First-principles data

Calculations on the actinium tin oxide AcSnO (P4/nmm) with DFT (r2SCAN) yield a net magnetic moment μ of 0.00 μB per atom.
With DFT (r2SCAN), we obtain for rhombohedral LaAlO<sub>3</sub> (R-3c) a shortest Al–O bond length of 1.90 Å and a shortest La–O bond length of 2.53 Å.
With hybrid DFT (HSE06), we obtain for the complex formed by a substitutional sulfur dopant and a substitutional nitrogen dopant in diamond (C) a pair binding energy (isolated defects minus complex) for (N<sub>C</sub>–S<sub>C</sub>)[2+] formed from N<sub>C</sub>[+] + S<sub>C</sub>[+] of 0.33 eV and a pair binding energy (isolated defects minus complex) for (N<sub>C</sub>–S<sub>C</sub>)[+] formed from N<sub>C</sub>[0] + S<sub>C</sub>[+] of 3.17 eV.
When CH3SiNO (Pnma) is measured, a = 7.96, b = 6.52, c = 7.1 Å (single crystal, 138 K, single-crystal X-ray diffraction, on the paper's own axes). Calculations on CH<sub>3</sub>SiNO (Pnma) with r2SCAN+D3(BJ) yield a density of 1.427 g cm⁻³, an average nearest-neighbor distance ⟨d<sub>NN</sub>⟩ of 1.348 Å, a lattice parameter along the a axis of 7.820 Å, a lattice parameter b of 6.285 Å, a cell length c of 6.923 Å and a mean Si-site bond distance (CN = 3) of 1.474 Å.
Calculations on the potassium manganese fluoride KMnF<sub>4</sub> (P2<sub>1</sub>/c) (evaluated at temperature T = 300 K) with r2SCAN+U yield a wavenumber below which vibrational modes carry 50% of the heat current of 61 cm⁻¹ and a wavenumber below which vibrational modes carry 90% of the heat current of 521 cm⁻¹.
Calculations on conduction electrons in As<sub>2</sub>SeS<sub>2</sub> (P2<sub>1</sub>/c) with r2SCAN+SOC yield a Seebeck coefficient S at T = 300 K and doping concentration 1e+18 cm⁻³ of -451 uV/K, a Seebeck coefficient S at T = 300 K and doping concentration 1e+19 cm⁻³ of -257 uV/K and a Seebeck coefficient S at T = 300 K and doping concentration 1e+20 cm⁻³ of -94 uV/K.
With DFT (PBEsol), we obtain for the magnesium indium nitride Mg<sub>3</sub>InN<sub>3</sub> (P6<sub>3</sub>/mmc) (remark: without LO-TO splitting) a highest Γ-point phonon frequency of 700 cm⁻¹.
Calculations on a (110) slab of calcium molybdenum oxide CaMoO<sub>4</sub> (C2/m) (terminated by O over O and Ca) with DFT (r2SCAN) yield a vertical relaxation of surface oxygen (negative towards the centre of the slab) of -0.12 Å.
With DFT (r2SCAN), we obtain for CaInIrO6 (P-31c) a worst-axis resistivity scaling figure of merit ρ<sub>0</sub> × λ of 57.0 ×10⁻¹⁶ Ω m² and a spin polarization P of the electric current of 94 %.
Calculations on hexagonal VP(10-10) deposited on thortveitite-type Lu<sub>2</sub>Si<sub>2</sub>O<sub>7</sub>(110) with r2SCAN+rVV10 (remark: this method failed a lab check: work of separation) yield a separation work of 0.622 J/m^2.
With r2SCAN+U+rVV10, harmonic, we obtain for CrBr3 (R-3) (remark: with Born charges and ε∞ in PBEsol+U) a highest Γ phonon frequency (with NAC) of 311 cm⁻¹.
Calculations on Zr3Ru2 (P4/mmm) with DFT (r2SCAN) (remark: metallic, and in good metals electrons carry most of the heat) yield a bulk-to-shear modulus ratio of 2.08, a P-wave velocity V<sub>P</sub> of 5.49 km s⁻¹, a shear-wave speed c<sub>s</sub> of 2.97 km s⁻¹, a v<sub>m</sub> of 3.31 km s⁻¹, a Debye temperature of 373 K and a minimum lattice thermal conductivity κ<sub>min</sub> of 0.91 W/(m K).